manganese thiophosphate [#12] by r2SCAN+rVV10 -> largest sphere-integrated spin magnetisation 4.33 μ_B; vs observed: ordered moment 4.43 μB (monoclinic layered, antiferromagnetic, for Mn, neutron powder diffraction)
iron(II) diphosphate [#12] by r2SCAN+U -> largest sphere-integrated spin magnetisation 3.48 μ_B